Computed values

Y₆SbO₁₂ (R3̄, rhombohedral)
functional: r²SCAN
single-axis rms displacement u_rms (Y, 298 K): 0.073 Å
single-axis rms displacement u_rms (Sb, 298 K): 0.057 Å
single-axis rms displacement u_rms (O, 298 K): 0.081 Å

LaTiIr₂Zn (I4̄m2, tetragonal)
functional: r²SCAN
imaginary part of the interband dielectric function at 0.5 eV: 69
imaginary part of the interband dielectric function at 0.75 eV: 51
imaginary part of the interband dielectric function at 1 eV: 41
imaginary part of the interband dielectric function at 1.25 eV: 28
imaginary part of the interband dielectric function at 1.5 eV: 21
imaginary part of the interband dielectric function at 2 eV: 28

TiN(001)/VN(001) interface
functional: r2SCAN+rVV10
work of separation: 1.34 J m-2
work of adhesion (limited to the metal's work of cohesion): 1.34 J m-2
wetting angle θ: 105 degrees
interfacial distance: 2.54 Å

ZnAlSbTe (R3m), -1% uniaxial strain along [1-100]
functional: PET-OMat-S (machine-learned potential)
cell volume per atom: 29.8 Å^3/atom

CeRhIn (P6̄2m, hexagonal)
functional: r²SCAN
partial DOS of Ce 5d states at E_F per eV and Ce atom: 0.67
partial DOS of Ce 4f states at E_F per eV and Ce atom: 2.91
partial DOS of Rh 4d states at E_F per eV and Rh atom: 0.34
partial DOS of In 5s states at E_F per eV and In atom: 0.040
partial DOS of In 5p states at E_F per eV and In atom: 0.52

Zr(0001)/Ca₅P₃O₁₂F(0001) junction
functional: r2SCAN+rVV10
shortest distance across the interface: 2.19 Å
interface dipole Δ: 1.78 eV

SrPrIO₆ (P3̄1c, trigonal)
functional: r2SCAN shifted to the HSE06 gap
refractive index extrapolated to infinite wavelength: 1.81
high-frequency dielectric constant: 3.26
589 nm refractive index: 1.83
Δn (long-wavelength limit): 0.090
refractive-index anisotropy at 589 nm: 0.095
constringence: 43

CsZnBi (P6₃/mmc, hexagonal)
functional: r2SCAN+rVV10
bulk modulus K: 24 GPa

Ca₄Pd (I4/mmm, tetragonal)
functional: r²SCAN
shear modulus μ: 14 GPa
elastic modulus (E): 34 GPa

NbIrS₄ (Pmn2₁, orthorhombic), holes
functional: HSE06 + spin-orbit coupling
thermopower S with 1e+18 carriers/cm³ at 300 K: 621 uV/K
thermopower S with 1e+19 carriers/cm³ at 300 K: 422 uV/K
thermopower S with 1e+20 carriers/cm³ at 300 K: 224 uV/K
thermopower S with 1e+21 carriers/cm³ at 300 K: 38 uV/K

ScZnAlO₄ (Imma, orthorhombic)
functional: BEEF-vdW
calculated band gap: 3.34 eV

TbN (Fm-3m), (210) surface, ending in TbN over TbN, from the bulk band edges
functional: HSE06
remark: 4f levels left out
surface ionization energy: 3.65 eV

MgPd2Ga2 (P4/mbm)
functional: r²SCAN
⟨V_Bader⟩(Mg): 6.3 Å³
⟨V_Bader⟩(Pd): 21.4 Å³
⟨V_Bader⟩(Ga): 14.5 Å³

LaAg₂Si₂ (I4/mmm, tetragonal)
functional: PBEsol
cell volume per atom: 19.1 Å^3/atom
experimental value: volume 19.63 Å³/atom (diffraction)

Rb2Mn2InCl7 (I4/mmm)
functional: r2SCAN+U+rVV10
hole effective mass in the ab plane: 1.6 mₑ
hole eff. mass (c direction): 17 mₑ

ordered Sr₀.₅Ca₀.₅F₂ (R3̄m, rhombohedral)
functional: r²SCAN
magnitude of the Ca quadrupole coupling constant: 0.323 MHz
highest zero-field quadrupole resonance frequency of the Ca nuclei: 0.069 MHz